Simulation summary

* Au<sub>2</sub>Si (C2/m, no. 12): r²SCAN nearest-neighbour bond length d(Au–Si) 2.45 Å
* CaLaZnIn(110) (F-43m, no. 216), 5.3 Å film: r²SCAN workfunction 3.01 eV
* Sr<sub>3</sub>TaO<sub>6</sub> (C2/m, no. 12): HSE06 computed band gap in one spin channel 6.02 eV
* Ag<sub>2</sub>MoTe<sub>4</sub>O<sub>12</sub> (C2/c, no. 15): HSE06 computed direct band gap 3.37 eV, computed E<sub>g</sub>^SOC 3.31 eV, computed smallest same-k valence-to-conduction gap with SOC 3.33 eV
* full-Heusler Rh<sub>2</sub>MnSb (Fm-3m, no. 225): r²SCAN unscreened Drude ħω_p 5.48 eV, lowest-energy plasmon 17.94 eV, solar energy absorption of an opaque layer 50 %, visible light transmission (VLT) through a 10 nm film 34 %, average interband dielectric loss factor ε″ over the 800–2500 nm band 8.0
* antifluorite Li<sub>2</sub>O, +2.4% biaxial strain in the (110) plane, other dimensions held: r²SCAN+D3(BJ)-ATM lowest zone-center optical phonon frequency (negative if imaginary) 413.3 cm-1, average high-frequency dielectric constant 2.742, directionally averaged long-wavelength refractive index 1.656 [experiment: unstrained Li2O (Fm-3m): electronic permittivity = 2.68 (infrared reflectivity); unstrained Li2O (cubic, Fm-3m): refractive index = 1.644 (at 589 nm, 298 K)]
* Cs<sub>2</sub>InTiBr<sub>6</sub> (C2/m, no. 12): r²SCAN+U+rVV10 formation energy relative to the convex hull 51 meV/atom, ρ 3.99 g cm⁻³
* CuBSeS (Cc, no. 9), electron carriers: r²SCAN+SOC maximum PF/τ at 300 K with a Seebeck coefficient of at least 100 μV/K in magnitude 2.9 ×10¹⁰ W/(m K² s), maximum PF/τ at 600 K with a Seebeck coefficient of at least 100 μV/K in magnitude 26 ×10¹⁰ W/(m K² s)
* Pd8Ge2P (C2/m): r²SCAN σ<sub>abs</sub>/V for a small spherical nanoparticle in water at λ = 400–700 nm 17 μm²/μm³, σ<sub>abs</sub>/V for a small spherical nanoparticle in water at λ = 700–1350 nm 5.6 μm²/μm³
* MAX-phase Ti<sub>2</sub>GeC(20-21): r²SCAN specific surface energy 1.99 J/m^2
* BaNiIrAs<sub>2</sub> (I-4m2, no. 119), 193Ir Mössbauer spectroscopy: r²SCAN Ir Mössbauer isomer shift with respect to iridium metal -0.35 mm/s
* TiCrIrZn (F-43m, no. 216): TM (remark: doubtful: it includes the strain energy of another functional's geometry) ΔH<sub>f</sub> -0.39 eV per atom
* Li<sub>2</sub>NiP<sub>4</sub>O<sub>12</sub> (P-1, no. 2): HSE06 computed band gap 6.01 eV
* AgPt<sub>5</sub> (C2/m, no. 12): PBEsol ΔH<sub>f</sub> 0.00 eV per atom
* YCO (C2/m): optPBE-vdW computed band gap 3.11 eV
* V<sub>9</sub>O<sub>21</sub>(PO<sub>4</sub>) (I-4, no. 82): r²SCAN formation energy relative to the convex hull 57 meV/atom, E<sub>coh</sub> 5.74 eV per atom, ρ 3.72 g cm⁻³